According to HSE06, Ba2HTeO6 (space group #1) has a theoretical energy band gap of 2.42 eV.
At the HSE06 level, CdZn2S3 (space group #9) shows a theoretical energy band gap of 2.82 eV.
According to r²SCAN+rVV10, Tl2USb2S6 (space group #2) has a magnitude of the spin contribution to the uranium magnetic moment in the presence of SOC of 1.77 Bohr magnetons.
At the r2SCAN level, HfTiC (space group #156) shows a shear modulus of 55.5 GPa, an elastic modulus (E) of 148 GPa, a Poisson's ratio (μ) of 0.33, a crystallographic density Dx of 8.85 g cm⁻³, a B of 142 GPa and an elastic anisotropy (universal index) of 14.
At the r2SCAN level, NbVMo (space group #107) shows an electronic density of states at the Fermi level N(EF) of 1.00 per eV per atom.
According to rev-vdW-DF2, the Hf2NbCN2(110) surface (space group #107) (11.2 Å film) (remark: doubtful: it includes the strain energy of another functional's geometry) has an E_surf of 1.88 J/m².
According to r²SCAN+U, Ba2CaCr2F14 (space group P2/c) has a 5p orbital population per Ba atom (occupied states) of 5.9, an occupied Ba 5p band center relative to the valence band maximum of -9.52 eV, a 3d orbital population per Cr atom (occupied states) of 3.7, an occupied Cr 3d band center relative to the valence band maximum of -3.42 eV, a 2p orbital population per F atom (occupied states) of 5.6 and an occupied F 2p band center relative to the valence band maximum of -2.84 eV.
At the r2SCAN level, Y6NiS5 (space group #12) shows a plasma frequency ωp of 1.74 eV, an rms electron group velocity at EF of 3.07 ×10⁵ m/s, a figure of merit ρ0λ of 53.0 ×10⁻¹⁶ Ω m², a minimum plasma frequency of 1.65 eV, an ωp,max of 1.89 eV and a best-axis ρλ of 44.8 ×10⁻¹⁶ Ω m².
According to r2SCAN, the (112) surface of Cd3Zn12RuSe16 (space group I-42m) has an E_surf of 0.57 J/m².
At the r²SCAN with HSE06 band edges level, the Re_i defect in LiBa2ReN4 (space group #11) (in the growth that favours it most) shows a formation energy at the VBM for charge state +1 of 3.46 eV and a formation energy at the VBM for charge state 0 of 5.42 eV.
At the r²SCAN+rVV10 level, C28H28N2NiO2S4 (space group P-1) shows a net spin moment of 0.03 μ_B/atom.
At the r²SCAN+rVV10 level, Ag2GaGeSe4 (space group #82) shows an imaginary part of the interband dielectric function at 3 eV of 7.2 and an imaginary part of the interband dielectric function at 5 eV of 7.7.
According to r2SCAN, LaP5 (space group #11) has a shear modulus of 26.0 GPa, an elastic modulus (E) of 64.0 GPa, a Poisson's ratio (μ) of 0.23, a crystallographic density Dx of 3.71 g cm⁻³, a B of 21.4 GPa and an elastic anisotropy (universal index) of 6.0.
At the r²SCAN+rVV10 level, a cubic GaN(110)/cubic YNiSb(110) junction shows an ideal work of separation of 1.98 J/m², a smallest cross-interface atomic separation of 2.06 Å and a potential step due to the interface dipole of 0.86 eV.
According to r2SCAN, MoCo2 (space group #71) (+3% biaxial strain in the (001) plane) has a net spin moment of 0.86 μ_B/atom.
According to r2SCAN, the neutral V_O defect in thortveitite-type Zn2P2O7 (site 2c at 0 0 0.5, O-rich) has a formation energy of 3.93 eV.
At the r2SCAN level, Li3IrF7 (space group #8) shows an effective electron mass in the b direction of 27 m0 and a me* along a of 33 m0.
According to r²SCAN+U, PuVO3 (space group #14) has an average Bader volume of Pu of 17.1 Å3, an average Bader volume of V of 7.6 Å3 and an average Bader volume of O of 11.5 Å3.
At the r2SCAN level, V2Pd4Cu (space group #71) shows a theoretical energy band gap of 0.00 eV.
According to r2SCAN, Ce2NpHfN6 (space group P21/c) has an average electron effective mass of 46.00 m0.
According to r2SCAN, V6CrFe5 (space group Immm) has an average Bader volume of V of 10.9 Å3, an average Bader volume of Cr of 13.8 Å3 and an average Bader volume of Fe of 14.8 Å3.
According to an estimate of Ce³⁺'s light (r²SCAN+U ΔSCF and a learned potential's force constants, scaled to measurement), BaInI3 (space group #62) has an estimated Ce³⁺ 5d→4f emission energy of 2.78 eV.
According to r2SCAN, YF3 (space group #165) (at 300 K) has an ω at 50% κph accumulation of 74 1/cm and an ω at 90% κph accumulation of 214 1/cm.
According to r2SCAN, sulvanite Cu3NbSe4 has a frequency of the highest polar LO mode of 320 1/cm.